Computed values

[DFT (r2SCAN)] amorphous Ti38Ba31Nb31 oxide (remark: a learned potential made the glass): static relative permittivity = 17.896
[r²SCAN+rVV10 with HSE06 band edges] tetragonal AlCu2InTe4 in I-42m, Cu-site Ni (remark: further charges may be stable): (+1/0) CTL above the VBM = 0.41 eV, (+1/0) CTL below the CBM = 0.78 eV, (0/-1) CTL above the VBM = 1.10 eV, (0/-1) CTL below the CBM = 0.09 eV
[DFT (r2SCAN)] kröhnkite-type Na2Cd(SeO4)2·2H2O: rms atomic displacement of sodium per Cartesian direction at 0 K = 0.078 angstrom, rms atomic displacement of cadmium per Cartesian direction at 0 K = 0.043 angstrom, rms atomic displacement of hydrogen per Cartesian direction at 0 K = 0.135 angstrom, rms atomic displacement of selenium per Cartesian direction at 0 K = 0.041 angstrom, rms atomic displacement of oxygen per Cartesian direction at 0 K = 0.068 angstrom
[DFT (r2SCAN)] cubic AlTcTi2 in Fm-3m: modulus of rigidity (G) = 72 GPa, elastic modulus (E) = 188 GPa
[MACE-MPA-0 (machine-learned potential)] triclinic Al2BaSe6Si in P1, +2.4% (010) biaxial strain: softest optical mode frequency at q = 0 (negative if unstable) = 32.66 cm^-1
[HSE12] (010) orthorhombic O2SrZn surface in Pnma, 5.0 Å thick layer: calculated band-gap energy = 2.93 eV [experiment: O2SrZn (Pnma): band gap 3.95 eV (nanostructure, optical absorption edge)]
[DFT (r2SCAN)] monoclinic Cu4PtRh3 in P2/m, at the lattice parameters of Co3PtCu4: calculated band-gap energy = 0.00 eV
[r²SCAN+rVV10] WSeTe/PtSeTe van der Waals heterostructure: Eb = 15.77 meV Å⁻², vertical distance between the layers = 3.897 angstrom, interfacial dipole = -0.126 eV
[DFT (r2SCAN)] trigonal CCrGaTi in P-3m1: calculated band-gap energy = 0.00 eV
[DFT (r2SCAN)] half-Heusler NiSbY: calculated band-gap energy = 0.38 eV
[HSE06 + SOC] monoclinic Ag2HgSe3SiTe in Cm, conduction electrons: Seebeck coefficient at 900 K and a carrier concentration of 1e+18 cm⁻³ = -375 μV K⁻¹, Seebeck coefficient at 900 K and a carrier concentration of 1e+19 cm⁻³ = -217 μV K⁻¹, Seebeck coefficient at 900 K and a carrier concentration of 1e+20 cm⁻³ = -116 μV K⁻¹
[DFT (r2SCAN)] cubic Co2GaIr in F-43m, 193Ir Mössbauer effect: δIS (Ir, rel. to Ir metal) = 0.15 mm/s
[DFT (r2SCAN)] cubic AlFeHfRh in F-43m: calculated lowest direct bandgap = 0.30 eV, calculated band gap including spin-orbit coupling = 0.24 eV
[DFT (r2SCAN)] YNiIrGe2 in I-4m2: D(EF) with spin-orbit interaction = 0.38 per eV per atom
[r²SCAN with hybrid band edges] a-BO0.6N0.6–4H-SiC interface (remark: a learned potential made the glass): valence band offset (VBO, barrier for holes) = 0.658 eV
[DFT (r2SCAN)] monoclinic AuCa2Ga in P2_1/m: worst-axis resistivity scaling figure of merit ρ0 × λ = 39.2 ×10⁻¹⁶ Ω m²
[optB86b-vdW] (11-20) rhombohedral As2HfLa surface in R-3m, 10.0 Å thick layer (remark: doubtful: it includes the strain energy of another functional's geometry): surface energy = 1.41 J/m^2
[DFT (r2SCAN)] tetragonal F8GdLi2Tm in I-4: energy separation between the spin-up and spin-down valence-band maxima = 0.38 eV
[r²SCAN+rVV10] (010) monoclinic C32H28CaO14PbS4 surface in C2/m, 2 H termination above C2S, from the bulk band edges: surface IP = 5.26 eV
[DFT (r2SCAN)] Ag2Au4Sn3 in C2/m: interband contribution to ε2 at 0.5 eV = 36, interband contribution to ε2 at 0.75 eV = 58, interband contribution to ε2 at 1 eV = 58, interband contribution to ε2 at 1.25 eV = 37, interband contribution to ε2 at 1.5 eV = 25, interband contribution to ε2 at 2 eV = 17
[DFT (PBEsol)] tetragonal AuF in I4_1/amd: harmonic average of the effective mass of holes over crystal directions = 0.509 m_e, polycrystalline shear modulus in the Voigt-Reuss-Hill approximation = 8.22 GPa, VRH-averaged elastic modulus E = 22.33 GPa, elastic constant C11 = 30.19 GPa, elastic constant C12 = 21.58 GPa
[DFT (r2SCAN)] orthorhombic C2Nb3 in Fddd: average volume per atom = 13.1 Å³ per atom
[r²SCAN+rVV10 with HSE06 band edges] AlTi4N3(0001) deposited on ZrMo2O8(20-1) (remark: this method failed a lab check: a barrier's change between two metals on one substrate): Schottky barrier to the conduction band = 0.296 eV, Schottky barrier to the valence band = 4.03 eV
[DFT (r2SCAN)] YMg5Pt2 in Immm: average volume per atom = 20.8 Å³ per atom